First-principles data

As measured, KF (Fm-3m) at ambient pressure has a shear modulus of 16 GPa. As measured, KF (NaCl structure, Fm-3m) at ambient pressure has a Young's modulus of 42.58 GPa (polycrystal, 298 K, Voigt-Reuss-Hill average of single-crystal constants, from single-crystal elastic constants), a C11 of 65.6 GPa (single crystal, 298 K, adiabatic, ultrasonic) and a C12 of 14.6 GPa (single crystal, 298 K, adiabatic, ultrasonic). As measured, KF (rock salt, Fm-3m) at ambient pressure has a C44 of 12.8 GPa (single crystal).
Q: What does DFT-PBE give for rock salt potassium fluoride (at a pressure of 5 GPa)?
A: The Voigt–Reuss–Hill shear modulus is 20.71 GPa, the Young's modulus (Voigt–Reuss–Hill average) is 54.89 GPa, the elastic constant C<sub>11</sub> is 113.2 GPa, the elastic constant C<sub>12</sub> is 22.03 GPa and the elastic constant C<sub>44</sub> is 11.43 GPa.

Q: What does PET-OMat-S (machine-learned potential) give for AlScS2Se (P2/m)?
A: The Voigt–Reuss–Hill shear modulus is 31.16 GPa and the Young's modulus (Voigt–Reuss–Hill average) is 78.49 GPa.

Q: What does DFT-PBEsol give for NaTaN<sub>2</sub> (R-3m, No. 166)?
A: The Voigt–Reuss–Hill shear modulus is 102.0 GPa, the Young's modulus (Voigt–Reuss–Hill average) is 247.5 GPa, the elastic constant C<sub>11</sub> is 432.2 GPa, the elastic constant C<sub>12</sub> is 83.41 GPa and the elastic constant C<sub>13</sub> is 38.80 GPa.

Q: What does PET-MAD-S 1.6 (machine-learned potential) give for Nb4Si2CN (P-3m1)?
A: The Voigt–Reuss–Hill shear modulus is 105.5 GPa, the Young's modulus (Voigt–Reuss–Hill average) is 270.9 GPa, the elastic constant C<sub>11</sub> is 285.1 GPa, the elastic constant C<sub>12</sub> is 141.8 GPa, the elastic constant C<sub>13</sub> is 173.4 GPa and the elastic constant C<sub>33</sub> is 358.0 GPa.

Q: What does PET-OMat-S (machine-learned potential) give for Ti2NbCN2 (P3m1)?
A: The Voigt–Reuss–Hill shear modulus is 149.3 GPa, the Young's modulus (Voigt–Reuss–Hill average) is 377.1 GPa, the elastic constant C<sub>11</sub> is 461.5 GPa, the elastic constant C<sub>12</sub> is 160.1 GPa, the elastic constant C<sub>13</sub> is 178.2 GPa and the elastic constant C<sub>33</sub> is 427.9 GPa.

Task: estimate the DFT-PBEsol result for InAlN2 (R3m) (-0.5% biaxial strain in the (0001) plane).
Answer: Voigt–Reuss–Hill shear modulus 74.91 GPa, Young's modulus (Voigt–Reuss–Hill average) 195.5 GPa, elastic constant C<sub>11</sub> 284.2 GPa, elastic constant C<sub>12</sub> 108.7 GPa and elastic constant C<sub>13</sub> 92.07 GPa

Q: What does SevenNet-0 (machine-learned potential) give for Hf3MoN4 (P-6m2)?
A: The Voigt–Reuss–Hill shear modulus is 83.23 GPa, the Young's modulus (Voigt–Reuss–Hill average) is 225.9 GPa, the elastic constant C<sub>11</sub> is 340.2 GPa, the elastic constant C<sub>12</sub> is 195.5 GPa, the elastic constant C<sub>13</sub> is 213.6 GPa and the elastic constant C<sub>33</sub> is 487.7 GPa.

Q: What does DFT-PBEsol give for MgZnO<sub>2</sub> (P3m1, No. 156) ((0001)-plane biaxial strain: -1%)?
A: The Voigt–Reuss–Hill shear modulus is 42.12 GPa, the Young's modulus (Voigt–Reuss–Hill average) is 114.7 GPa, the elastic constant C<sub>11</sub> is 202.3 GPa, the elastic constant C<sub>12</sub> is 118.8 GPa and the elastic constant C<sub>13</sub> is 102.9 GPa.

Task: estimate the PET-OMAD-S (machine-learned potential) result for osmium dioxide (P4<sub>2</sub>/mnm, No. 136).
Answer: Voigt–Reuss–Hill shear modulus 83.01 GPa, Young's modulus (Voigt–Reuss–Hill average) 227.3 GPa, elastic constant C<sub>11</sub> 307.9 GPa, elastic constant C<sub>12</sub> 280.5 GPa, elastic constant C<sub>13</sub> 217.7 GPa and elastic constant C<sub>33</sub> 618.8 GPa

Q: What does PET-OMAD-S (machine-learned potential) give for La4PSe3 (Pm-3m)?
A: The Voigt–Reuss–Hill shear modulus is 21.52 GPa, the Young's modulus (Voigt–Reuss–Hill average) is 58.96 GPa, the ω<sub>max</sub>(Γ) of the simulation cell is 182.4 1/cm, the mixing energy relative to LaSe and LaP in the Fm-3m structure is -49.65 meV atom⁻¹, the polycrystalline Poisson's ratio ν (Hill average) is 0.370 and the polycrystalline longitudinal sound velocity is 4.069 km/s.

Q: What does PET-MAD-S 1.6 (machine-learned potential) give for YScInN3 (P3m1)?
A: The Voigt–Reuss–Hill shear modulus is 105.6 GPa, the Young's modulus (Voigt–Reuss–Hill average) is 263.3 GPa, the elastic constant C<sub>11</sub> is 338.5 GPa, the elastic constant C<sub>12</sub> is 98.59 GPa, the elastic constant C<sub>13</sub> is 83.50 GPa and the elastic constant C<sub>33</sub> is 351.9 GPa.

Q: What does DFT-PBEsol give for BaAlGeH (P3m1, No. 156) ([0001] axis strained uniaxially by -0.8%)?
A: The Voigt–Reuss–Hill shear modulus is 40.53 GPa, the Young's modulus (Voigt–Reuss–Hill average) is 96.41 GPa, the elastic constant C<sub>11</sub> is 130.8 GPa, the elastic constant C<sub>12</sub> is 29.92 GPa and the elastic constant C<sub>13</sub> is 27.16 GPa.

Task: estimate the DFT-PBEsol result for CuAu-ordered GaAlN2 (P-4m2) (-1% biaxial strain in the (001) plane).
Answer: Voigt–Reuss–Hill shear modulus 111.1 GPa, Young's modulus (Voigt–Reuss–Hill average) 282.0 GPa, elastic constant C<sub>11</sub> 395.7 GPa, elastic constant C<sub>12</sub> 55.92 GPa and elastic constant C<sub>13</sub> 157.9 GPa

Experiment gives NaBr (Fm-3m) a shear modulus of 11.41 GPa (rock salt, 300 K, Hill average of single-crystal constants, ultrasonic pulse), a Young's modulus of 29 GPa, a C11 of 38.7 GPa (rock-salt, single crystal, 293 K), a C12 of 10.29 GPa (300 K) and a C44 of 9.98 GPa (cubic, single crystal, 300 K).
Q: What does PET-OMAD-S (machine-learned potential) give for rock salt sodium bromide?
A: The Voigt–Reuss–Hill shear modulus is 12.31 GPa, the Young's modulus (Voigt–Reuss–Hill average) is 30.83 GPa, the elastic constant C<sub>11</sub> is 44.70 GPa, the elastic constant C<sub>12</sub> is 8.74 GPa, the elastic constant C<sub>44</sub> is 9.52 GPa and the ω<sub>max</sub>(Γ) of the simulation cell is 149.9 1/cm.

Task: estimate the DFT-PBEsol result for YScAlN<sub>3</sub> (P3m1, No. 156).
Answer: Voigt–Reuss–Hill shear modulus 122.5 GPa, Young's modulus (Voigt–Reuss–Hill average) 306.0 GPa, elastic constant C<sub>11</sub> 372.2 GPa, elastic constant C<sub>12</sub> 131.4 GPa and elastic constant C<sub>13</sub> 97.72 GPa

Task: estimate the GFN1-xTB (tight binding) result for SnGe<sub>3</sub> (P-4m2, No. 115).
Answer: Voigt–Reuss–Hill shear modulus 27.05 GPa, Young's modulus (Voigt–Reuss–Hill average) 71.77 GPa, mixing energy relative to Ge and Sn in the Fd-3m structure -144.8 meV atom⁻¹, polycrystalline Poisson's ratio ν (Hill average) 0.327, polycrystalline longitudinal sound velocity 4.426 km/s and S-wave velocity of the polycrystalline material 2.247 km/s